Simulation summary

| crystal | space group | system | method | remark | result | experiment |
|---|---|---|---|---|---|---|
| AcTiAsO₂ | #63 | T = 600 K | r2SCAN | metallic, and in good metals electrons carry most of the heat; the lattice part leaves out scattering by electrons, so may be too high | lattice thermal conductivity within one 100 nm grain (a) 1.6 W/(m K); lattice thermal conductivity within one 100 nm grain (b) 1.3 W/(m K); lattice thermal conductivity within one 100 nm grain (c) 1.6 W/(m K) | - |
| Tb₂RuAl₄Si₂ | #139 | - | r2SCAN | - | bulk modulus 98 GPa | - |
| La4O4Se2S | Amm2 | - | HSE06 | - | lattice thermal conductivity in its best direction at 300 K by the Boltzmann equation in HSE06 5.19 W/(m K) | - |
| hexagonal InN(101̄0)/orthorhombic SrGa₂Te₄(010) heterointerface | - | - | r²SCAN+rVV10 with HSE06 band edges | - | valence offset (film less substrate) -0.571 eV; conduction offset (film less substrate) -0.733 eV | - |
| V₂FeRh₃ | #65 | - | r2SCAN | - | states at the Fermi level 0.60 per eV per atom | - |
| SnSi3 | Cm | - | r2SCAN | - | mean distance from the Sn site to its 4 nearest neighbours 2.578 Å | - |
| CoTa2O6 | P42/mnm | - | RPBE | - | lattice constant a 4.847 Å; lattice constant c 9.191 Å | a = 4.738, c = 9.176 Å (295 K, neutron powder diffraction) |
| BaSi₆N₈ | #44 | - | r2SCAN | - | electron Frohlich coupling 2.36; electron polaron binding 154 meV; electron polaron mass 1.9 m_e; hole Frohlich coupling 3.04; hole polaron binding 201 meV; hole polaron mass 4.0 m_e | - |
| TiSnO₄ | #109 | - | r2SCAN | - | rms displacement at 298 K (Ti, c) 0.059 Å; rms displacement at 298 K (Ti, perpendicular to c) 0.096 Å; rms displacement at 298 K (Sn, c) 0.051 Å; rms displacement at 298 K (Sn, perpendicular to c) 0.062 Å; rms displacement at 298 K (O, c) 0.065 Å; rms displacement at 298 K (O, perpendicular to c) 0.076 Å | - |
| KZrVF₇ | #52 | - | r²SCAN+U | - | Curie Weiss temperature 0.24 K | - |
| Cs₂CoF₅ | #123 | - | r2SCAN | - | energy of formation -2.66 eV per atom | - |
| TiN(111)/GaN(101̄0) contact with Zn_Ga at the interface | - | 3.03×10¹⁴ cm⁻² | HSE06 | the reference site may not be converged; a lone dopant may differ; an idealized interface; the same calculation in r2SCAN failed its lab check on Si and Ge | segregation energy (from the interior of GaN) -2.00 eV | - |
| Ca₅Mg | #189 | Ca(Mg)⁰, calculated in a cell of 36 atoms | PBEsol | - | density of states within about 0.4 eV of the Fermi level 1.235 states/eV per atom | - |
| HgIn₄Te₂Se(001) surface | #10 | top layer half a layer of HgTe, then 2 In | r²SCAN+rVV10 | - | work function 4.32 eV | - |
| ordered Sc₁.₅Al₀.₅N | #194 | - | r2SCAN | - | highest mode slope 4.5 cm-1/GPa; highest mode Gruneisen parameter 1.07; least Gruneisen parameter of modes from 50 cm-1 0.99; bulk modulus 134 GPa | - |
| amorphous In₀.₄₁Si₀.₂₄Sn₀.₂₃Mg₀.₁₂O₁.₆₇₅ | - | - | r²SCAN+rVV10 | a learned potential made the glass | mean Born charge (In) 3.23 e; mean Born charge (Mg) 2.16 e; mean Born charge (O) -1.95 e; mean Born charge (Si) 3.25 e; mean Born charge (Sn) 3.95 e | - |
| Sr₂AgGe₃ | #69 | - | r2SCAN | - | shear modulus 38.9 GPa; Young's modulus 94.2 GPa; Poisson ratio 0.21; density 5.49 g/cm³; hydrostatic bulk modulus 51.8 GPa; universal anisotropy index 0.50 | - |
| Co₂Ni₃Pt₃ | #47 | - | r2SCAN | - | net moment 0.99 μB per atom | - |
| Sc₅PdPt₄ | #123 | - | r2SCAN | - | electrons per atom (filled shells, Sc 3d) 1.8; band centre from the Fermi level (filled shells, Sc 3d) -2.98 eV; electrons per atom (filled shells, Pd 4d) 9.3; band centre from the Fermi level (filled shells, Pd 4d) -3.59 eV; electrons per atom (filled shells, Pt 5d) 9.0; band centre from the Fermi level (filled shells, Pt 5d) -3.87 eV | - |
| SrCoZn3 | Pm-3m | - | r2SCAN | - | interband ε2 (3 eV) 12; interband ε2 (5 eV) 6.0 | - |
| α-antimony telluride | - | Tiᵢ | HSE06 | - | transition level above valence band (+3/+2) 0.25 eV; transition level below conduction band (+3/+2) 0.20 eV | - |
| amorphous HfYOxNy (Hf:Y = 53:47, O:N = 90:10) | - | - | r²SCAN+rVV10 | a learned potential made the glass; this method failed its lab check; its conductivities tend to be low | Allen-Feldman thermal conductivity (600 K) 0.948 W/(m K) | - |
| hexagonal MoTe₂(0001)/trigonal La₂O₂Se(0001) heterointerface | - | - | r²SCAN+rVV10 with HSE06 band edges | - | valence offset (film less substrate) -0.18 eV; conduction offset (film less substrate) -2.23 eV | - |
| Y₂AgSn | #11 | - | r2SCAN | - | electrons per atom (filled shells, Y 4d) 2.0; band centre from the Fermi level (filled shells, Y 4d) -1.85 eV; electrons per atom (filled shells, Ag 4d) 9.7; band centre from the Fermi level (filled shells, Ag 4d) -5.30 eV; electrons per atom (filled shells, Sn 5s) 1.4; band centre from the Fermi level (filled shells, Sn 5s) -7.68 eV | - |